Computed values

cubic Laves phase DyMn2 / r2SCAN meta-GGA / field gradient Vzz (Mn): -2.04 ×10²¹ V/m² / field gradient's asymmetry (Mn): 0.95 / quadrupole coupling size (Mn): 16.3 MHz / highest NQR line (Mn): 4.34 MHz
Ca2Al2Se5 (P-3m1) / r2SCAN+rVV10 / electron mass (in the ab plane): 0.19 m_e / electron mass (along c): 0.51 m_e
BaMg2SeS2 (Immm), uniaxial strain ε = +1.5% along [001] / r2SCAN meta-GGA / longest distance from S to its first shell of neighbours: 2.626 Å / mean transverse strain: -0.366 %
Rb3CuTe2 (R-3c) / r2SCAN+rVV10 / shear modulus: 3 GPa / Young's modulus: 9 GPa
GdRu2P2 (I4/mmm) / r2SCAN meta-GGA (remark: One compound that might be among its lowest competing phases, Gd5Ru19P12 (from the Materials Project, space group P-62m, with 36 atoms in its primitive cell), went uncalculated, so the energy above the hull may be too low) / energy above hull: 0.0 meV/atom
TiMnRhCo(110) surface (F-43m), 6.3 Å thick / GGA-PBEsol / magnetic moment: 1.03 μB/atom
La3MoC3 (Cmcm) / r2SCAN meta-GGA / elastic constant (C44): 45.3 GPa / elastic constant (C55): 36.3 GPa / elastic constant (C66): 36.6 GPa
Ni2Pd3O8 (C2/m) / r2SCAN+U / electron density of states mass: 5.6 m_e / effective density of conduction states at 300 K: 3.3e+20 per cm³ / distance to the next conduction band of its spin: 0.43 eV / hole mass: 3.0 m_e / hole density of states mass: 3.1 m_e / effective density of valence states at 300 K: 1.4e+20 per cm³
BaAc2ZnO5 (I4/mcm) / r2SCAN shifted to the HSE06 gap / refractive index at 589 nm (across c): 2.05 / refractive index at 589 nm (along c): 2.04
C9H9Br2CuN2 (C2/m) / r2SCAN+SOC (remark: The undoped crystal's own electrons and holes change the coefficient by 10 μV/K or more up to 10¹⁹ per cm³ at 300 K, up to 10²¹ at 600 K and up to 10²¹ at 900 K, and the second set's often at heavier doping and lower temperature too. Those values, of which some even have their sign reversed, hang on the gap, and on giving electrons and holes the same relaxation time. r2SCAN usually makes a gap too narrow. HSE06 gives these bands a gap of 1.19 eV; The holes are so heavy that they may hop rather than move in bands, which the calculation assumes) / undoped conductivity over relaxation time (best conducting, 300 K): 0.021 ×10¹⁸ per Ω m s / undoped conductivity over relaxation time (best conducting, 600 K): 0.83 ×10¹⁸ per Ω m s / undoped conductivity over relaxation time (best conducting, 900 K): 2.9 ×10¹⁸ per Ω m s / undoped conductivity over relaxation time (second, 300 K): 0.019 ×10¹⁸ per Ω m s / undoped conductivity over relaxation time (second, 600 K): 0.38 ×10¹⁸ per Ω m s / undoped conductivity over relaxation time (second, 900 K): 0.83 ×10¹⁸ per Ω m s
Rb3NpSb2Te6 (C2/m), 121Sb Mössbauer spectrum / r2SCAN+rVV10 / isomer shift against InSb (Sb): -7.24 mm/s / quadrupole coupling (Sb): 1.01 mm/s / field gradient Vzz (Sb): -2.30 ×10²¹ V/m² / field gradient's asymmetry (Sb): 0.01
GeSeS (Pmm2), hole transport / r2SCAN+SOC (remark: The undoped crystal's own electrons and holes change the coefficient by 10 μV/K or more up to 10¹⁸ per cm³ at 300 K, up to 10¹⁹ at 600 K and up to 10²⁰ at 900 K, and the second set's often at heavier doping and lower temperature too. Those values, of which some even have their sign reversed, hang on the gap, and on giving electrons and holes the same relaxation time. r2SCAN usually makes a gap too narrow. HSE06 gives these bands a gap of 0.92 eV) / Seebeck coefficient at 900 K (doping 1e+18 per cm³): -83 μV/K / Seebeck coefficient at 900 K (doping 1e+19 per cm³): -1 μV/K / Seebeck coefficient at 900 K (doping 1e+20 per cm³): 257 μV/K / Seebeck coefficient at 900 K (doping 1e+21 per cm³): 110 μV/K
MgAl7 (Fm-3m) / r2SCAN meta-GGA / ratio of the second-greatest to the greatest of the three principal plasma energies: 1 / share of sunlight that a flat surface absorbs: 12 % / transmittance of daylight through a film 10 nm thick: 7.2 % / plasmonic quality −ε1/ε2 at 555 nm: 2.20 / reflectance at 555 nm: 89 % / contrast of the reflectance between polarisations at 555 nm: 0 points
CaZnOS(10-10) surface (P63mc), terminated by half a layer of Zn2O2, with CaS beneath, from the bulk band edges / HSE06 hybrid DFT / surface electron affinity: 1.91 eV
C2H2N2Se (Pnma) / HSE06+D3(BJ) / electron effective mass: 1.59 m_e
Y2Ru (I4/mcm) / r2SCAN meta-GGA / bulk modulus: 78 GPa
Rb3NpSe4 (P2/c) / r2SCAN+rVV10 / sizes of spin moments (with spin-orbit coupling, Np): 2.45 μB / sizes of spin moments (with spin-orbit coupling, Se): 0.14 μB
Sr3Te2O9 (P63/mmc) / r2SCAN meta-GGA (remark: has imaginary modes) / most imaginary phonon frequency: -126 cm-1 / highest phonon frequency: 802 cm-1
UBN (Cmcm) / r2SCAN meta-GGA / electrons per atom (filled shells, N 2p): 3.7 / band centre from the Fermi level (filled shells, N 2p): -5.19 eV
Pd3VTe8 (C2/m) / r2SCAN+rVV10 / magnetic moment: 0.00 μB/atom
largely disordered Hf3Ba on amorphous ZrO2 with 2 O/nm² between them / r2SCAN with HSE06 band edges (remark: a learned potential made the glass; doubtful) / hole barrier: 4.37 eV
orthorhombic TiNiSi (Pnma) / r2SCAN meta-GGA / volume: 13.0 Å³/atom [experiment: volume = 13.19 Å³/atom (diffraction)]
Cu2CdSiSe2S2 (C2) / r2SCAN+SOC (remark: The undoped crystal's own electrons and holes change the coefficient by 10 μV/K or more up to 10¹⁸ per cm³ at 900 K, and the second set's often at heavier doping and lower temperature too. Those values hang on the gap, and on giving electrons and holes the same relaxation time. r2SCAN usually makes a gap too narrow. HSE06 gives these bands a gap of 1.85 eV) / undoped Seebeck coefficient with scattering by density of states (600 K): -870 μV/K / undoped Seebeck coefficient with scattering by density of states (900 K): -560 μV/K
HfZr2Al4C6 (R-3m) / r2SCAN meta-GGA / formation energy: -0.59 eV/atom